Calculations on F5 Mo1 Zn1 [C2/c] with r²SCAN+U yield a volume of 14 Å³ per atom.
With PET-MAD-S 1.6 (machine-learned potential), we obtain for Pt3AgCu4 [Pmm2] a volume of 14 Å³ per atom.
Calculations on SrIrSiN [P4/nmm] with r2SCAN yield a volume of 17 Å³ per atom.
With r2SCAN, we obtain for Ga2 Mn1 [P4/mmm] a volume of 16 Å³ per atom.
Experiment gives CuSe (P63/mmc) a volume of 19.31 Å³/atom (diffraction). With r2SCAN, we obtain for hexagonal cupric selenide a volume of 20 Å³ per atom.
Calculations on Ag1 Cu1 Ga2 Se2 Te2 [C2] with r²SCAN+rVV10 yield a volume of 26 Å³ per atom.
Calculations on ScHf2Ni2 [P4/mbm] with r2SCAN yield a volume of 17 Å³ per atom.
With PET-OMAD-S (machine-learned potential), we obtain for Hg1 Se7 Te1 Zn7 [P3m1] a volume of 24 Å³ per atom.
Calculations on C1 Ge1 Sc4 Si1 [Cmcm] with r2SCAN yield a volume of 19 Å³ per atom.
Calculations on Nb1 S7 Se1 W3 [P3m1] (at 4 GPa) with GFN1-xTB (tight binding) yield a volume of 16 Å³ per atom.
With r²SCAN+rVV10, we obtain for O2 Pb1 Ti2 [I4/mmm] a volume of 15 Å³ per atom.
Calculations on C1 N3 Zr4 [Cmmm] with vdW-DF3-opt2 yield a volume of 12 Å³ per atom.
Calculations on Br1 Cs1 F2 [R-3m] with PBEsol yield a volume of 23 Å³ per atom.
Calculations on Se5 Sr3 Zr1 [Cmcm] with r2SCAN yield a volume of 30 Å³ per atom.
Calculations on Cl7 Pu2 Tl2 [Cmmm] with r²SCAN+rVV10 yield a volume of 30 Å³ per atom.
Calculations on As1 Bi2 S2 [C2/m] with r²SCAN+rVV10 yield a volume of 26 Å³ per atom.